DFT-r2SCAN predicts that Al8 Pd2 Sr1 (space group C2/m) has a spectral width of the indefinite-permittivity range of 0.00 eV and a mean imaginary part of the interband dielectric function from 800 to 2500 nm of 38. r²SCAN with HSE06 band edges gives a vacant O site (Va_O) in Bi6 O15 P2 Zn1 (space group C2) (site 4c at 0.03 0.23 0.16, in the growth that favours it most) (remark: further charges may be stable) a defect formation energy at the valence band maximum (q = +2) of -3.93 eV, a defect formation energy at the valence band maximum (q = +1) of -0.79 eV and a defect formation energy at the valence band maximum (q = 0) of 1.74 eV. DFT-r2SCAN predicts that HfZr2Pd2Cu2As4 (space group Pm) has a plasma frequency ω_p of 2.12 eV, an rms electron group velocity at E_F of 2.82 ×10⁵ m/s, a bulk resistivity × electron mean free path of 33.1 ×10⁻¹⁶ Ω m², an ω_p,min of 1.92 eV, a maximum plasma frequency of 2.40 eV and a best-axis ρλ of 27.8 ×10⁻¹⁶ Ω m². r²SCAN+U gives Cr1 Mg1 O12 P4 (space group C2/c) a volume of 12.1 A^3/atom. DFT-r2SCAN predicts that amorphous Mg70Cu28.5Au1.5 (remark: a learned potential made the glass; this method failed its lab check) has a thermal conductivity at 600 K of 24.4 W m⁻¹ K⁻¹. DFT-r2SCAN gives In3 Pd1 Sr4 (space group Pmm2) a plasma frequency ω_p of 3.04 eV, an rms electron group velocity at E_F of 4.71 ×10⁵ m/s, a bulk resistivity × electron mean free path of 26.8 ×10⁻¹⁶ Ω m², an ω_p,min of 1.46 eV, a maximum plasma frequency of 4.18 eV and a best-axis ρλ of 15.3 ×10⁻¹⁶ Ω m². DFT-r2SCAN predicts that Au1 In2 Na1 (space group Cmcm) (remark: metallic, and in good metals electrons carry most of the heat) has an electronic part of the thermal conductivity at 300 K derived from the electrical resistivity via the W–F law of 40 W m⁻¹ K⁻¹, a B/G of 2.30, a v_l of 3.20 km/s, a shear wave velocity of 1.68 km/s, a Debye-averaged speed of sound of 1.88 km/s, a θ_D of 196 K and a κ_L,min of 0.45 W m⁻¹ K⁻¹. r²SCAN with HSE06 band edges predicts that a vacant N site (Va_N) in N10 Si7 Sr1 (space group Pc) (site 2a at 0.63 0.13 0.3, in the growth that favours it most) (remark: further charges may be stable) has a defect formation energy at the valence band maximum (q = +3) of -2.43 eV, a defect formation energy at the valence band maximum (q = +2) of -0.97 eV, a defect formation energy at the valence band maximum (q = +1) of 0.00 eV, a defect formation energy at the valence band maximum (q = 0) of 2.97 eV, a defect formation energy at the valence band maximum (q = -1) of 6.21 eV and a defect formation energy at the valence band maximum (q = -2) of 10.66 eV. DFT-r2SCAN predicts that the 99Ru Mössbauer spectrum of Mn8 Ru3 Ta1 (space group P3m1) has an average isomer shift relative to Ru metal of -0.20 mm/s. HSE06+D3 predicts that rock-salt NaF (space group Fm-3m) has a shear modulus (isotropic average) of 37.1 GPa, an isotropic Young's modulus of 91.7 GPa, a ν_iso of 0.234, an elastic stiffness coefficient c11 of 129 GPa, an elastic stiffness coefficient c12 of 21.6 GPa and an elastic stiffness coefficient c13 of 21.6 GPa. When it is measured, the shear modulus is 31.4 GPa, the Young's modulus is 77 GPa (cubic, 293 K, polycrystal average from single-crystal data), the Poisson's ratio is 0.24, the C11 is 94.5 GPa and the C12 is 23.8 GPa (cubic, single crystal). DFT-r2SCAN gives Co1 Mo2 (space group I4/mcm) an electron occupation of the 4d subshell per molybdenum atom of 5.2, a mean energy of the filled molybdenum 4d states measured from the Fermi level of -2.61 eV, an electron occupation of the 3d subshell per cobalt atom of 7.7 and a mean energy of the filled cobalt 3d states measured from the Fermi level of -2.59 eV. DFT-r2SCAN predicts that Ba1 F5 Sb1 (space group Pbcm) has an electric field gradient V_zz at Ba of 2.33 ×10²¹ V/m², a Ba-site field-gradient asymmetry parameter of 0.71, a Ba quadrupolar coupling magnitude of 13.3 MHz, a frequency of the uppermost Ba NQR line of 7.19 MHz, an electric field gradient V_zz at Sb of -30.3 ×10²¹ V/m² and a Sb-site field-gradient asymmetry parameter of 0.17. DFT-r2SCAN gives Co1 In3 Mg2 (space group P6₃/mmc) a density of states at the Fermi level of 0.40 per eV per atom. DFT-PBEsol gives Ni2 Si1 V3 (space group Fd-3m) a net spin moment of 0.00 μB/atom. HSE06 + spin-orbit coupling gives electrons in LaScGeO5 (space group C2/c) a peak τ-scaled power factor σS²/τ at 300 K of 2.8 ×10¹⁰ W/(m K² s), a peak τ-scaled power factor σS²/τ at 600 K of 7.6 ×10¹⁰ W/(m K² s) and a peak τ-scaled power factor σS²/τ at 900 K of 13 ×10¹⁰ W/(m K² s). r²SCAN+rVV10 predicts that CrFCl2 (space group Immm) has a volume of 18.6 A^3/atom. r²SCAN+rVV10 with HSE06 band edges gives AlInP₂(100) (P-4m2) [zincblende (110)] grown on ZnSe(110) (F-43m) (remark: not checked against measurements) a valence band step from ZnSe to AlInP₂ of 0.48 eV and a conduction band step from ZnSe to AlInP₂ of 0.32 eV. r²SCAN+rVV10 with HSE06 band edges predicts that I4/mcm Ir3Si(101) on C2/m Y2Si2O7(110) (remark: this method failed a lab check: a barrier's change between two metals on one substrate) has an n-type barrier height of 2.97 eV and a p-type barrier height of 3.64 eV. DFT-r2SCAN predicts that the interface between Ag and BeTe(110) has a γ_int of 0.777 J/m². DFT-r2SCAN predicts that Ag2 Al1 S4 Sb1 (space group P1) has a RI for light linearly polarised in the direction θ = 60° (from z), φ = −138° (from x) of 2.579, a RI for light linearly polarised in the direction θ = 61° (from z), φ = −29° (from x) of 2.611 and a RI for light linearly polarised in the direction θ = 44° (from z), φ = 96° (from x) of 2.976. r²SCAN with HSE06 band edges gives largely disordered Ba₃Zr/ZrO₂, with 2 interfacial O atoms per nm² (remark: a learned potential made the glass; doubtful) a p-type barrier height of 4.387 eV. r²SCAN shifted to the HSE06 gap gives Ge2 O7 Pb2 Tl2 (space group P-3m1) an optical absorption edge at 1 μm⁻¹ (direct transitions only) of 4.00 eV, a computed E_onset − E_g of 0.48 eV, an optical absorption edge at 10 μm⁻¹ (direct transitions only) of 4.44 eV, a direct-transition absorption coefficient α(589 nm) of 0.00 per μm and a η_max of an ideal 0.5 μm thick solar cell (direct transitions only) of 0.2 %. G0W0 from r²SCAN, plus r²SCAN's shift by spin-orbit coupling predicts that wurtzite-derived Zn₂PN₃ (on the r2SCAN structure) has a computed electronic band gap of 4.42 eV. When Zn2PN3 (Cmc21) is measured, the band gap is 3.7 eV (powder, diffuse reflectance). DFT-r2SCAN predicts that ordered NaMg₀.₅Cd₀.₅Cl₃ (space group R3) has a computed smallest valence-to-conduction band separation at the same k-point of 4.55 eV.